Simulation summary

Crystal  Symmetry  System  Method  Remark  Result  experiment
Ca4MgRu  F-43m  -  r2SCAN  -  bulk modulus 31 GPa  -
CaPt2Ti2  I4/mmm, No. 139  -  r2SCAN  -  unscreened plasma energy of free electrons 3.02 eV; least unscreened plasma energy over polarisations 2.88 eV; lowest plasmon 10.15 eV; sunlight absorbed by an opaque piece 50 %; daylight through a 10 nm film 32 %; width of hyperbolic range 0.00 eV  -
H2NpRuSb  Cmcm, No. 63  -  r2SCAN  -  volume 14.0 Å³ per atom  -
Ru3IrGeSi3  R3  -  N12  -  density of states within about 0.2 eV of the Fermi level 0.629 states/eV per atom  -
CuF6HSr  P-1, No. 2  -  r2SCAN  -  field gradient Vzz (Sr) 2.14 ×10²¹ V/m²; field gradient's asymmetry (Sr) 0.87; quadrupole coupling size (Sr) 15.8 MHz; highest NQR line (Sr) 2.46 MHz; field gradient Vzz (Cu) -24.3 ×10²¹ V/m²; field gradient's asymmetry (Cu) 0.04  -
O4SSr  Pnma, No. 62  -  r2SCAN  -  mean electron effective mass 0.50 electron masses  -
Nb5Se8Sr  C2/m, No. 12  -  r2SCAN  -  elastic constant (C46) 11.9 GPa  -
BiGd2O2  I4/mmm, No. 139  (001) plane strained biaxially by -1%  CHGNet 0.3.0 (machine-learned potential)  -  lowest optical phonon at the zone centre (negative if imaginary) 43.01 cm⁻¹  -
Nb2PtW3  Cmmm, No. 65  -  r2SCAN  -  volume 16.4 Å³ per atom  -
InSn2GeTe4  P2/m  -  r2SCAN+rVV10  -  states at the Fermi level per eV per atom of its element (Te 5s) 0.023; states at the Fermi level per eV per atom of its element (Te 5p) 0.26  -
S4ScTa2  Imm2, No. 44  -  r2SCAN  -  elastic constant (C44) 62.1 GPa; elastic constant (C55) 73.4 GPa; elastic constant (C66) 33.5 GPa  -
BaCoNi3O8  R-3m, No. 166  -  rev-vdW-DF2  -  density of states within about 0.4 eV of the Fermi level 0.603 states/eV per atom; spin polarisation near the Fermi level 29.99 %; largest spin moment on one atom 0.215 μB  -
AgAl5Se8  P-42m, No. 111  -  r2SCAN  signs depend on the cell's orientation  second-harmonic coefficient (d14) -8.75 pm/V  -
Sn3SrTe4  P4/mmm, No. 123  -  r2SCAN+rVV10  -  shear modulus 19.7 GPa; Young's modulus 51.0 GPa; Poisson ratio 0.29; density 5.96 g/cm³; hydrostatic bulk modulus 41.3 GPa; universal anisotropy index 8.0  -
CaMnP2  Pnma, No. 62  -  r2SCAN  -  net magnetic moment 0.00 μB per atom  -
largely disordered BeZr/amorphous ZrO2, with 4.5 O/nm² at the interface  -  -  r2SCAN  a learned potential made the glass  work function of the parted electrode 3.774 eV  -
Mn3CrSe6  R-3  (11-26) surface  r2SCAN  -  surface energy 0.41 J/m²  -
Y15HfO24  C2  -  r2SCAN  -  hydrostatic bulk modulus 151 GPa  -
TiS3 (001) (P2_1/m) on AlAs (110) (F-43m)  -  -  r2SCAN+rVV10  -  work of separation 0.227 J/m²; shortest distance across 2.58 Å; interface dipole -0.527 eV  -
amorphous Al76Hf15Si9 oxide  -  -  r2SCAN+rVV10  a learned potential made the glass  electronic dielectric constant 3.01; static dielectric constant 9.85  -
DyGa3InTi2  Fmm2, No. 42  +5.4% [001]/[010] shear strain  PBEsol+DMFT  -  largest lasting moment of a d shell in the paramagnet 0.307 μB; largest instantaneous moment of a d shell 1.671 μB; mass enhancement of the quasiparticles 1.216  -
Ca2ZnMoO6  R3  -  r2SCAN  -  hole mass (in the ab plane) 2.4 m_e; hole mass (along c) 2.2 m_e  -
S3Sb4  R-3m, No. 166  (0001) plane strained biaxially by -2%  r2SCAN+rVV10  -  volume 26.5 Å³ per atom  -
Lu2NS  P63/mmc  -  r2SCAN  -  density of states within about 0.2 eV of the Fermi level 0.317 states/eV per atom  -
tetragonal CdP2  -  -  r2SCANh  -  volume 23.3 Å³ per atom  volume 23.04 Å³/atom (diffraction)
Au6Ba2Si3  P-62m, No. 189  -  r2SCAN  -  states at the Fermi level per eV per atom of its element (Ba 5d) 0.41; states at the Fermi level per eV per atom of its element (Au 5d) 0.10; states at the Fermi level per eV per atom of its element (Si 3p) 0.62  -
hexagonal GdSi2  -  -  r2SCAN  -  reflectance (450 nm) 60 %; reflectance (550 nm) 63 %; reflectance (633 nm) 64 %; reflectance (650 nm) 65 %  -
BaO13Ti6  P-1, No. 2  -  r2SCAN  -  nearest neighbours (Ti–O) 1.80 Å; nearest neighbours (Ba–O) 2.81 Å  -
Fe5Ga2Si  I4/mmm, No. 139  -  r2SCAN  -  net magnetic moment 0.00 μB per atom  -
shandite-type Pb2Pd3S2(0001) surface  -  -  RPBE  -  work function 4.35 eV  -
La9Sc7O24  P-1  -  r2SCAN  without LO-TO splitting  highest zone-center phonon frequency 664 cm⁻¹  -
NiZn2  Cmcm, No. 63  -  r2SCAN  -  field gradient Vzz (Ni) -0.57 ×10²¹ V/m²; field gradient's asymmetry (Ni) 0.92; quadrupole coupling size (Ni) 2.22 MHz; highest NQR line (Ni) 1.26 MHz  -